Calculated properties

[r²SCAN] La3PdAu2 (space group Cmmm): average La Bader charge = 1.45 e, average Pd Bader charge = -1.44 e, average Au Bader charge = -1.46 e
[r2SCAN+U+rVV10] Tl2MnSnCl6 (space group R-3): cell volume per atom = 27.9 Å3/atom
[r2SCAN+rVV10] Si2CO2 (space group C2): E_f = -1.83 eV atom⁻¹
[r2SCAN+rVV10] Ag2HgSiSe3S (space group Cm): EFG tensor eigenvalue Vzz for Ag = -8.17 ×10²¹ V/m², asymmetry parameter η of the Ag EFG tensor = 0.53, EFG tensor eigenvalue Vzz for Si = -1.56 ×10²¹ V/m², asymmetry parameter η of the Si EFG tensor = 0.09, EFG tensor eigenvalue Vzz for S = 9.73 ×10²¹ V/m², asymmetry parameter η of the S EFG tensor = 0.34
[SevenNet-0 (machine-learned potential)] La4CoPdN4 (space group Cmmm): VRH shear modulus G = 31.65 GPa, E_Hill = 86.03 GPa, Hill-averaged Poisson ratio = 0.359, polycrystalline longitudinal elastic wave velocity vl = 4.462 km s⁻¹, shear sound speed (polycrystalline) = 2.093 km s⁻¹, Debye temperature from elastic constants = 268.4 K
[r2SCAN+rVV10] amorphous C0.43Si0.36H0.21 (ρ = 2.476 g/cm³) (remark: a learned potential made the glass): Young's modulus E = 221.508 GPa, average bond distance = 1.890 Å, E_form = 0.088 eV atom⁻¹, P = -3.871 GPa
[GGA-PBEsol] YScAl2N4 (space group C2/m): min. optical phonon freq. at Γ (imag. as negative) = 188.2 cm-1, average high-frequency dielectric constant = 8.145, isotropically averaged refractive index n(λ → ∞) = 2.854
[r2SCAN+rVV10] Nb2VS4 (space group Pmmn): largest local moment = 1.97 Bohr magnetons, magnetization = 0.00 T, magnitude of the spin polarization at the Fermi level = 0.00 %, energy of the lowest non-ferromagnetic order relative to the ferromagnetic state = -75 meV per magnetic atom
[r2SCAN+rVV10] film of trigonal GeO2 (10-10) on trigonal BaMg2Sb2 (0001): interfacial work of separation = 2.50 J/m^2, minimum distance across the interface d_min = 1.85 Å, interface dipole potential step ΔV = 3.38 eV
[HISS] Sr4GeTeI2 (space group P2/m), +3% uniaxial deformation along [100]: calculated E_gap = 0.76 eV
[r2SCAN+rVV10] Ba2Rh (space group P63mc): EFG tensor eigenvalue Vzz for Rh = -3.26 ×10²¹ V/m², asymmetry parameter η of the Rh EFG tensor = 0.00
[r2SCAN+rVV10] L12-ordered CrPt3: density of states within about 0.4 eV of the Fermi energy = 1.068 states/eV per atom, near-EF spin polarization = 50.66 %, highest spin moment of any atom = 3.149 Bohr magnetons [experiment: ordered moment 2.88 μB (for Cr, polarized neutron diffraction)]
[r²SCAN] inverse spinel magnesium orthotitanate (110) (space group Imma): surface energy = 1.15 J/m^2
[r2SCAN+rVV10] TlCeP2S7 (space group P21/c): EFG tensor eigenvalue Vzz for Tl = -2.91 ×10²¹ V/m², asymmetry parameter η of the Tl EFG tensor = 0.78
[r²SCAN] CaCo3Si2 (space group P6/mmm): real dielectric function ε1(633 nm) = -5.2, imaginary part of the dielectric function at 633 nm = 13
[r2SCAN+rVV10] HfSe2/MgAl2Se4 van der Waals heterostructure: binding energy per unit area = 12.5 meV/Å^2, vertical distance between the layers = 3.55 Å, potential step due to the interface dipole = 0.0890 eV
[r2SCAN+rVV10 with HSE06 band edges] ordered In0.5Al0.5Sb (space group P-4m2), Sb-on-Al antisite: E(+/2+) - E_VBM = 0.21 eV, E_CBM - E(+/2+) = 1.05 eV, E(0/+) - E_VBM = 0.62 eV, E_CBM - E(0/+) = 0.64 eV
[HSE06 with spin–orbit coupling] LaY3(BO3)4 (space group R32), hole carriers: (S²σ/τ)_max at room temperature = 4.9 ×10¹⁰ W/(m K² s), (S²σ/τ)_max at T = 600 K = 14 ×10¹⁰ W/(m K² s), (S²σ/τ)_max at T = 900 K = 20 ×10¹⁰ W/(m K² s)
[SevenNet-0 (machine-learned potential)] CsHSe (space group R3m), neutral H vacancy defect, 36-atom host supercell, chemical potentials taken from the elemental phases: formation enthalpy = 1.19 eV
[r2SCAN+rVV10] BaGeP2 (space group I-42d): stiffness coefficient c11 = 116 GPa, stiffness coefficient c12 = 54.4 GPa, stiffness coefficient c13 = 31.2 GPa, stiffness coefficient c33 = 57.8 GPa, stiffness coefficient c44 = 23.9 GPa, stiffness coefficient c66 = 31.5 GPa
[r2SCAN+rVV10] Cs2PdPt2S4 (space group Fmmm): electron effective mass m* = 1.50 m_0
[r²SCAN] ScPt2Sn (space group Cmcm): ε″ (interband, 3 eV) = 13, ε″ (interband, 5 eV) = 12
[r²SCAN] Ta2NbB2 (space group P4/mbm): modulus of rigidity (G) = 192 GPa, elastic modulus = 464 GPa
[r²SCAN] Rh2MnIn (space group P4/mmm): shortest Rh–Mn bond length = 2.67 Å, shortest Rh–In bond length = 2.75 Å